Simulation summary

Bi3CuLa5 in P6_3/mcm
functional: r²SCAN+rVV10
bulk modulus (K): 54 GPa

SrPt2Sb2 in P4/nmm
functional: r²SCAN
bulk modulus (K): 97 GPa

A15 Nb3Ga in Pm-3n
functional: r²SCAN
remark: In frozen waves, with the same functional and other k-points, the mode nearest to the one at 73i cm⁻¹ lies at 54i, so that frequency is doubtful
bulk modulus (K): 171 GPa
experiment: bulk modulus = 198 GPa (powder)